Computed values

compound & symmetry & case & method & remark & result & measured \\
\hline
AgAl2Te3Br & Cm & - & r2SCAN+rVV10 & - & silver electric field gradient (V_zz) -6.20 ×10²¹ V/m²; Ag-site field-gradient asymmetry parameter 0.78; bromine electric field gradient (V_zz) 27.6 ×10²¹ V/m²; Br-site field-gradient asymmetry parameter 0.51; magnitude of C_Q(Br) 206 MHz; max. NQR freq. (Br) 108 MHz & - \\
tetragonal Hf2Nb2Zn & I4/mmm & - & r²SCAN & - & energy of the highest-frequency phonon mode 27 meV & - \\
Y4NiAu3 & Pmm2 & - & r²SCAN & - & real permittivity ε′ at 633 nm -5.9; imaginary relative permittivity (2nk) at 633 nm 15 & - \\
triclinic calcium pyrosulfate & P-1 & - & r²SCAN & - & energy spacing of the two uppermost valence bands 0.01 eV & - \\
rhombohedral Ti3Mo2 & R-3m & +2% biaxial strain in the (0001) plane & GGA-PBEsol & - & frequency of the lowest Γ-point optical mode (negative values denote imaginary frequencies) 150.7 1/cm & - \\
trigonal Na3Li2Fe3Zr2Ti2O15 & P321 & - & r²SCAN & - & magnetization allowing for noncollinear spins 0.00 T; net magnetization per magnetic atom after relaxation of the spin directions 0.00 Bohr magnetons & - \\
amorphous B0.6Al0.4O1.5 on InP & - & - & r2SCAN with hybrid band edges & a learned potential made the glass; this method failed its lab check & CBO (barrier for electrons) 4.409 eV; VBO (barrier for holes) 3.082 eV & - \\
alpha-CF4 & C2/c & - & HSE06+BSE & - & lowest direct exciton binding energy 3.407 eV; E_opt (first bright exciton) 9.575 eV; index of refraction n at a wavelength of 589 nm accounting for electron-hole attraction 1.336 & - \\
orthorhombic Sc3Rh2Ga9 & Immm & - & r²SCAN & - & cell volume per atom 16 Å^3/atom & - \\
orthorhombic PbHg4S3Se2 & Imm2 & - & OFR2 & doubtful: it includes the strain energy of another functional's geometry & formation energy -0.2 eV per atom & - \\
hexagonal ThNiIn & P-62m & - & r²SCAN & - & lightness (L*) 81; CIE a* 1; CIE b* 3; C* 3 & - \\
monoclinic LiLaO2 & P21/c & electron carriers & HSE06 with spin–orbit coupling & - & absolute Seebeck coefficient S(T = 900 K) at doping level N = 1e+18 cm⁻³ -749 uV/K; absolute Seebeck coefficient S(T = 900 K) at doping level N = 1e+19 cm⁻³ -551 uV/K; absolute Seebeck coefficient S(T = 900 K) at doping level N = 1e+20 cm⁻³ -354 uV/K; absolute Seebeck coefficient S(T = 900 K) at doping level N = 1e+21 cm⁻³ -170 uV/K & - \\
cubic HfNiSi & F-43m & - & r²SCAN & - & shear modulus 97.4 GPa; Young's modulus (Y) 244 GPa; negative ratio of transverse to axial strain 0.25; mass per unit volume 9.26 g/cm^3; bulk modulus 166 GPa; A^U 0.00 & - \\
orthorhombic potassium pentafluorobismuthate(III) & Pnma & - & r²SCAN & - & ε_∞ 2.34; ionic permittivity 6.75; n 1.53; double refraction 0.057; R (below E_g) 0.044; electronic polarisability 10.2 Å³ per formula unit & - \\
monoclinic cobalt(III) fluoride & C2/m & - & HSE & - & cell volume per atom 13 Å^3/atom & CoF3 (R-3c): volume 12.09 Å³/atom (diffraction) \\
ZnAlBSe4 & I-4 & - & r²SCAN & - & cell volume per atom 22 Å^3/atom & - \\
rhombohedral BaSr2In4O9 & R32 & - & GGA-PBEsol & - & cell volume per atom 15 Å^3/atom & - \\
monoclinic SrTcO3 & C2/m & bismuth atom occupying a technetium lattice site (BiTc), 1 in 6 & HSE & - & lattice parameter along the a axis 12.80 Å; b-axis length 5.814 Å; length of lattice vector c 4.282 Å; average of the 5 shortest interatomic distances from the doping site 2.190 Å; volumetric strain based on volume per atom 3.525 % & - \\
tetragonal copper germanide & I4/mmm & - & r2SCAN-L & doubtful: it includes the strain energy of another functional's geometry & formation energy 0.1 eV per atom & - \\
Ag2GaAlO4 & P-3m1 & at 300 K & r²SCAN & - & third-order force as a percentage of the second-order force for classical thermal displacements 16; four-phonon percentage of the total scattering rate of heat-carrying phonons 12; percentage contribution of tunneling to thermal conductivity 1 & - \\
rhombohedral Ra2NCl & R-3m & - & r2SCAN+rVV10 & - & electron effective mass 0.54 m_0 & - \\
rhombohedral Y4PdNi2Zn & R-3m & - & GGA-PBEsol & - & D(E) averaged from about 0.2 eV below to about 0.2 eV above E_F 0.728 states/eV per atom; arithmetic mean of the Voigt and Reuss shear moduli 33.27 GPa; polycrystalline Young's modulus (Hill) 88.60 GPa; elastic modulus C11 133.1 GPa; elastic modulus C12 65.62 GPa; elastic modulus C13 64.96 GPa & - \\
tetragonal PdNiGaAl & P4mm & - & MS0 & - & cell volume per atom 13 Å^3/atom & - \\
cubic Fe4AlGe3 & Im-3m & - & PBEsol+SOC & - & D(E) averaged from about 0.4 eV below to about 0.4 eV above E_F 0.646 states/eV per atom; ΔH_mix relative to FeAl (Pm-3m) and FeGe (Pm-3m) -41.71 meV atom⁻¹ & - \\
trigonal K3NaCd2F9 & P-3m1 & - & r²SCAN & - & NN Cd–F separation 2.12 Å; NN Na–F separation 2.19 Å; NN K–F separation 2.93 Å & - \\
Ni(001)–KBr(001) interface & - & - & r2SCAN+rVV10 & - & interlayer distance at the interface 2.58 Å & - \\
monoclinic K2SnS4 & C2/m & - & r2SCAN+rVV10 & - & tin electric field gradient (V_zz) -16.6 ×10²¹ V/m²; Sn-site field-gradient asymmetry parameter 0.35 & - \\
trigonal AlSiTe3 & P-31m & - & r2SCAN+rVV10 and r2SCAN & - & band center of the strongest IR absorption 203 1/cm; band strength A of the most intense IR absorption 1147 km/mol; combined IR intensity of all vibrational modes 1604 km/mol; wavenumber of the highest-lying longitudinal polar phonon 375 1/cm & - \\
monoclinic K3Sr2PuO6 & C2/m & - & HSE & - & theoretical energy gap 3.2 eV & - \\
rhombohedral silver(I) nitrate & R3m & - & HSE & - & theoretical E_g^dir 4.16 eV; theoretical band gap including spin-orbit coupling 3.46 eV & - \\
Ta2V0.75Mg0.25O6 & P42/mnm & random-alloy phase & r2SCAN+U & - & average magnitude of the local V spin moment (atomic spheres) 2.14 Bohr magnetons & - \\
tetragonal Y2CoPtC & P4/mmm & - & optB88-vdW & - & cell volume per atom 18 Å^3/atom & - \\